Compound	Space group	System	Functional	Remark	Result	experiment
ScPt2Zn4	P4_2/mnm	-	r²SCAN	-	principal EFG component Vzz at the Sc site 2.63 ×10²¹ V/m²; asymmetry parameter of the electric field gradient at Sc 0.33; magnitude of the Sc quadrupole coupling constant 14.0 MHz; highest ν_NQR(Sc) 2.96 MHz; principal EFG component Vzz at the Zn site 5.75 ×10²¹ V/m²; asymmetry parameter of the electric field gradient at Zn 0.20	-
zinc-blende Si0.5Ge0.5	F-43m	Re incorporated on the Si sublattice, 1 out of 27	r2SCAN+rVV10	-	total spin moment per cell 1 μ_B; highest spin magnetic moment among all atomic sites 0.657 μ_B	-
V2MnMo	P4/mmm	-	LDA (VWN)	doubtful: it includes the strain energy of another functional's geometry	energy relative to the composition-weighted average of VMo and VMn in their Pm-3m forms 57.66 meV per atom	-
Ba2Y2O5	C2/m	K on Ba's site	r2SCAN with HSE06 band edges	-	free-to-bound emission linewidth at room temperature (electron capture in charge state 0) 0.57 eV	-
Rb4Cu3HgF12	Im-3m	-	r2SCAN+U	-	dNN(Cu–F) 1.92 Å; dNN(Hg–F) 2.28 Å; dNN(Rb–F) 2.97 Å	-
Tl3PbPu2S6	C2/m	-	r2SCAN+rVV10	-	magnetic moment per atom 0.75 Bohr magnetons per atom	-
BaWO4	P21/c	-	r²SCAN	-	B0 66 GPa	BaWO4 (scheelite, I41/a): bulk modulus 52 GPa (300 K, powder x-ray diffraction under pressure)
Sr3Ir2C	C2/c	-	r²SCAN	-	formation energy per atom -0.27 eV per atom	-